DFT results

compound; space group; case; theory; volume [Å³ per atom]; lab value
CGe3Sn6; R3m; -; GAM; 30.4; -
Be2HgPbTe4; P3m1; -; PBEsol; 29.2; -
Ta4PtSi; P4/mcc; -; r2SCAN; 16.8; -
GeMgNd2O6; P21/c; -; HSE06; 11.5; -
Ta4W; I4/m; -; PET-OMat-S (machine-learned potential); 17.8; -
Ti3NO2; P-3m1; -; r2SCAN+rVV10; 9.7; -
Cs2KRhH6; Fm-3m; -; PBEsol; 16.7; -
SnHgS2; R3m; -; PET-OMAD-S (machine-learned potential); 25.3; -
Ge3C; R-3m; +2.4% biaxial strain in the (0001) plane; GFN1-xTB (tight binding); 19.2; -
Cl6Cs2IrNa; P-3m1; -; MS-PBEl; 33.4; -
C12H12Br2MnN4O2; C2/c; -; r2SCAN+rVV10; 10.9; -
CuHfN2; P3m1; -; HSE06; 11.8; -
AlBa3GeSn2; Imm2; -1.5% [100] uniaxial strain; PET-OMat-S (machine-learned potential); 35.3; -
Cu4GeSi3Zr2; Amm2; -; r2SCAN+SOC; 14.5; -
F6Mg2Ni; P42/mnm; -; r2SCAN; 10.9; -
InSeY2; R-3m; -; PBEsol; 25.6; -
AlAu6Cu; I4/mmm; -; r2SCAN; 16.4; -
ordered Zr0.5Ti0.5Se2; P2/m; -; HSE06+D3(BJ); 22.0; volume = 23.13 Å³/atom (diffraction)
In2Ta3V3; I4mm; -; r2SCAN; 17.1; -
AlIrLiNb; P-42m; -; PET-MAD-S 1.6 (machine-learned potential); 14.7; -
alpha-CNb2; Pnma; -; revPBE; 14.3; -
L12 CrNi3; Pm-3m; -1% uniaxial strain along [001]; PBEsol; 10.7; -
Se6SrZn5; C2/m; -; r2SCAN; 21.6; -
AgBa2CoN2; Pmmm; -; r2SCAN; 20.6; -